Calculations on rubidium copper trichloride (RbCuCl3) [P63/mmc] with r²SCAN+rVV10 (remark: has imaginary modes; without LO-TO splitting) yield a highest optical phonon frequency at Γ of 268 cm^-1.
With MACE-MPA-0 (machine-learned potential), we obtain for the Ag-Cu-Al compound Ag2Cu5Al [I4/mmm] (remark: without LO-TO splitting) a highest optical phonon frequency at Γ of 260 cm^-1.
With r²SCAN+rVV10, we obtain for AsMnS4 [C2/m] (remark: without LO-TO splitting) a highest optical phonon frequency at Γ of 383 cm^-1.
Calculations on the cobalt rhenium arsenide CoReAs2 [P63/mmc] with HSE12s (remark: doubtful: it relaxed to a cell whose proportions differ from the given one's by over 8%; without LO-TO splitting) yield a highest optical phonon frequency at Γ of 288 cm^-1.
Calculations on the barium molybdenum oxide Ba2Mo3O10 [C2/m] with r²SCAN+U (remark: without LO-TO splitting) yield a highest optical phonon frequency at Γ of 874 cm^-1.
Calculations on At3In2 [I41/amd] with GGA-PBEsol (remark: without LO-TO splitting) yield a highest optical phonon frequency at Γ of 110 cm^-1.
Calculations on the Fe-Ni compound Fe5Ni [P4/mmm] (uniaxially strained by +3% along [001]) with r2SCAN meta-GGA (remark: not the ground state; without LO-TO splitting) yield a highest optical phonon frequency at Γ of 270 cm^-1.
With GGA-PBEsol, we obtain for 3C-carborundum ((110) biaxial strain, ε = +0.5%) (remark: without LO-TO splitting) a highest optical phonon frequency at Γ of 782 cm^-1. Experimentally, unstrained SiC (3C (zinc blende), F-43m) has a highest zone-centre phonon of 797.5 cm⁻¹ (292 K, FTIR reflectance).
With r2SCAN meta-GGA, we obtain for strontium vanadate chlorapatite (Sr5V3O12Cl) (remark: without LO-TO splitting) a highest optical phonon frequency at Γ of 912 cm^-1.
Calculations on HgPb3S2Se2 [Pmm2] with r2SCAN meta-GGA (remark: without LO-TO splitting) yield a highest optical phonon frequency at Γ of 196 cm^-1.
With PET-OMAD-S (machine-learned potential), we obtain for ordered CaZnSi0.5Ge0.5 [P-6m2] (remark: without LO-TO splitting) a highest optical phonon frequency at Γ of 313 cm^-1.
Calculations on ordered HgS0.25Te0.75 [Amm2] with r2SCAN meta-GGA (remark: without LO-TO splitting) yield a highest optical phonon frequency at Γ of 218 cm^-1.